DFT results

Within r2SCAN+rVV10, Cs3AsTe3 (C2/m) is found to have an E_above_hull of 60 meV per atom, a crystal binding energy relative to isolated atoms of 2.74 eV per atom, a density of 4.09 g/cc and a ΔE_f with SOC of -0.889 eV per atom. Within r²SCAN, RhIn2Sn (Cmcm) is found to have a ρλ figure of merit along the worst transport axis of 21.0 ×10⁻¹⁶ Ω m². SrFeRhAs2 (F222) (F222 order) was studied in PET-OMat-S (machine-learned potential), where its volume equals 19 Å³ per atom. Y2Pd3CuSi4 (P-4m2) was studied in r²SCAN, where its interband ε_2 at 0.5 eV equals 40, its interband ε_2 at 0.75 eV equals 37, its interband ε_2 at 1 eV equals 27, its interband ε_2 at 1.25 eV equals 19, its interband ε_2 at 1.5 eV equals 15 and its interband ε_2 at 2 eV equals 11. NaAtO3 (Pnma) was studied in HSE06, where its computed min. direct gap equals 4.87 eV, its computed E_g^SOC equals 4.22 eV and its computed direct gap E_g,dir with spin-orbit coupling included equals 4.29 eV. Within r2SCAN+rVV10, CaS(100) (Fm-3m) on top of InGaO3(0001) (P6_3/mmc) is found to have an ideal work of separation (W_sep) of 0.731 J m⁻², a smallest cross-interface atomic separation of 2.27 Å and an interface dipole potential step ΔV of -0.699 eV. Within rVV10, C6H10N2O4 (Ibam) is found to have a lowest optical-branch frequency at the BZ center (negative for an imaginary mode) of 69.11 cm^-1. Within r²SCAN, CePdAs2 (P4/nmm) is found to have a lowest optical-branch frequency at the BZ center (negative for an imaginary mode) of 54.77 cm^-1. Within HSE06+D3(BJ), SnBiTe3 (R-3) is found to have a compression modulus of 32 GPa. The (010) surface of TaNbAu2 (Cmm2) (8.4 Å film) was studied in r²SCAN, where its surface energy σ equals 1.8 J m⁻². Holes in NbO(PO4) (Pna21) was studied in r2SCAN + SOC, where its highest power factor normalised by the relaxation time at 300 K equals 12 ×10¹⁰ W/(m K² s), its highest power factor normalised by the relaxation time at 600 K equals 19 ×10¹⁰ W/(m K² s) and its highest power factor normalised by the relaxation time at 900 K equals 23 ×10¹⁰ W/(m K² s). Within LAK, Rb2AgCrI6 (P-3m1) (no spin) (remark: doubtful: it includes the strain energy of another functional's geometry) is found to have a total energy with respect to the ferromagnetically initialized calculation of 3249 meV per Cr atom. KBa3TaO6 (R-3c) was studied in HSE06, where its computed min. direct gap equals 5.04 eV, its computed E_g^SOC equals 5.00 eV and its computed direct gap E_g,dir with spin-orbit coupling included equals 5.04 eV. Within r2SCAN+rVV10, CaTe(100) (Fm-3m) on top of CuInO2(01-12) (R-3m) is found to have an ideal work of separation (W_sep) of 0.718 J m⁻², a smallest cross-interface atomic separation of 2.48 Å and an interface dipole potential step ΔV of -0.336 eV. Pt2Ni3Al5 (P2/m) was studied in r²SCAN, where its minimum distance between any two atoms equals 2.487 Å. SrRhZn3 (C2/m) was studied in r²SCAN (remark: metallic, and in good metals electrons carry most of the heat), where its B/G ratio equals 3.09, its compressional wave velocity equals 3.85 km s⁻¹, its S-wave velocity V_S equals 1.83 km s⁻¹, its v_m equals 2.06 km s⁻¹, its Debye characteristic temperature equals 224 K and its minimum lattice thermal conductivity κ_min equals 0.56 W/(m·K). MgHgZn2O4 (I-42m) was studied in HSE06 (remark: doubtful: it includes the strain energy of another functional's geometry), where its E_f equals -1.5 eV per atom. TiPt (Pnma) was studied in r²SCAN, where its Drude plasma energy ħΩ_p equals 2.82 eV, its rms band velocity at the Fermi level equals 2.94 ×10⁵ m/s, its ρλ equals 19.8 ×10⁻¹⁶ Ω m², its plasma frequency along the direction where it is lowest equals 2.15 eV, its maximum Drude plasma frequency equals 3.60 eV and its ρ × λ (best axis) equals 12.5 ×10⁻¹⁶ Ω m². Li2USeS2 (C2/m) was studied in r²SCAN, where its Drude plasma energy ħΩ_p equals 0.35 eV, its rms band velocity at the Fermi level equals 1.15 ×10⁵ m/s, its ρλ equals 520 ×10⁻¹⁶ Ω m², its plasma frequency along the direction where it is lowest equals 0.16 eV, its maximum Drude plasma frequency equals 0.53 eV and its ρ × λ (best axis) equals 250 ×10⁻¹⁶ Ω m². In experiments on TmZn (Pm-3m), the C44 is 52.2 GPa (300 K). B2 TmZn was studied in optB88-vdW, where its elastic constant C33 equals 96.2 GPa, its elastic constant C44 equals 45.3 GPa and its elastic constant C66 equals 45.3 GPa. Within r²SCAN, Th2SbTe (R-3m) is found to have a volume of 32 Å³ per atom. NaScCr2O8·2H2O (C2/c) was studied in r²SCAN, where its electron m* (∥ b) equals 1.9 mₑ, its conduction-band effective mass 10° off the bc-plane normal equals 11 mₑ and its m_e* at 10° from c equals 26 mₑ. KPtO6I (P312) was studied in MACE-MPA-0+D3(BJ) (machine-learned potential), where its lowest optical-branch frequency at the BZ center (negative for an imaginary mode) equals 104.6 cm^-1. LiNiTe2 (R-3m) was studied in PBEsol+DMFT, where its maximum long-time d-shell magnetic moment in the paramagnetic phase equals 0.217 μB, its highest instantaneous on-site magnetic moment of the d electrons equals 1.038 μB and its m*/m_band equals 1.304. Mg4Pd3 (R-3) was studied in r²SCAN, where its Drude plasma energy ħΩ_p equals 5.97 eV, its rms band velocity at the Fermi level equals 8.42 ×10⁵ m/s, its ρλ equals 12.1 ×10⁻¹⁶ Ω m², its plasma frequency along the direction where it is lowest equals 5.91 eV, its maximum Drude plasma frequency equals 6.11 eV and its ρ × λ (best axis) equals 11.7 ×10⁻¹⁶ Ω m². Within sX-LDA, NO2 (P-1) (at 4 GPa) is found to have a computed band gap E_g of 3.8 eV. Ru(0001) on ZrO2(210) (polar orthorhombic hafnia structure) was studied in r2SCAN+rVV10 (remark: this method failed a lab check: a work of adhesion's change between two substrates), where its separation work equals 1.34 J m⁻², its W_ad (capped at 2γ_metal) equals 1.34 J m⁻² and its equilibrium contact angle equals 126 degrees. PtLiAgSb (F-43m) was studied in AM05, where its N(E) within ~0.2 eV of E_F equals 0.281 states/eV per atom and its average Fermi velocity equals 8.616 10⁵ m/s. Experimentally, As (R-3m) has a Young's modulus of 75.8 GPa, a C11 of 130.2 GPa (single crystal, ultrasonic pulse echo), a C12 of 30.3 GPa (trigonal, single crystal, 298 K) and a C13 of 64.3 GPa (trigonal, single crystal, 298 K). gray As (R-3m) was studied in revPBE+D3, where its polycrystalline shear modulus G equals 51.0 GPa, its aggregate Young's modulus equals 121 GPa, its Poisson's ratio of a randomly oriented polycrystal equals 0.184, its elastic constant C11 equals 166 GPa, its elastic constant C12 equals 39.9 GPa and its elastic constant C13 equals 32.3 GPa. Ba3Sc2TeO9 (P6_3mc) was studied in r²SCAN, where its modulus of rigidity (G) equals 51.0 GPa, its modulus of elasticity in tension equals 133 GPa, its negative ratio of transverse to axial strain equals 0.31, its density equals 5.86 g/cc, its B equals 114 GPa and its A^U equals 1.1. EuAuSb (P6_3/mmc) was studied in r2SCAN+rVV10, where its real part ε_1 of the complex permittivity for 633 nm light equals 17 and its imaginary part of the dielectric function at 633 nm equals 22. Within r2SCAN+U, MnZr(AsO4)2 (I-4m2) is found to have an E_f of -2.2 eV per atom.